DFT results

We ran r2SCAN+rVV10 on AgMoSbS (space group P6<sub>3</sub>mc, hexagonal) and found that its D<sub>calc</sub> is 7.23 g/cm3, its decomposition energy ΔE<sub>d</sub> (compound minus competing phases) is 157 meV atom⁻¹ and its energy of cohesion is 4.00 eV/atom.
We ran r2SCAN+rVV10 on C20H14F4I2N4O2 (space group P-1) and found that its volume per atom is 11 Å³/atom. Experimentally, it has a volume of 11.90 Å³/atom (150 K, diffraction).
We ran r2SCAN on Cu2PdGa (space group P4/mmm) and found that its optical dielectric constant (real part, 633 nm) is -6.1 and its ε<sub>2</sub> at 633 nm is 13.
We ran r2SCAN with HSE06 band edges on magnesium on the scandium site in spinel Sc<sub>2</sub>MgSe<sub>4</sub> (remark: further charges may be stable) and found that its (0/-) CTL above the VBM is 0.17 eV and its (0/-) CTL below the CBM is 1.86 eV.
We ran PBEsol on Al<sub>4</sub>ScP<sub>3</sub>Se<sub>3</sub> (space group Pmm2, orthorhombic) and found that its volume per atom is 23 Å³/atom.
We ran r2SCAN on Ir<sub>2</sub>V<sub>2</sub>Y (space group I4/mmm, tetragonal) and found that its imaginary part of the interband dielectric function at 0.5 eV is 58, its imaginary part of the interband dielectric function at 0.75 eV is 40, its imaginary part of the interband dielectric function at 1 eV is 29, its imaginary part of the interband dielectric function at 1.25 eV is 23, its imaginary part of the interband dielectric function at 1.5 eV is 25 and its imaginary part of the interband dielectric function at 2 eV is 21.
We ran r2SCAN+rVV10 with HSE06 band edges on a promethium dopant on a terbium site in DyTb<sub>2</sub>Cs<sub>3</sub>S<sub>6</sub> (space group C2/m, monoclinic) and found that its number of unpaired non-4f electrons (q = +1) is 1 and its number of unpaired non-4f electrons (q = 0) is 0.00.
We ran r2SCAN+rVV10 on Ca<sub>2</sub>BaAs<sub>2</sub> (space group P-3m1, trigonal) and found that its energy spacing of the two uppermost valence bands is 0.00 eV.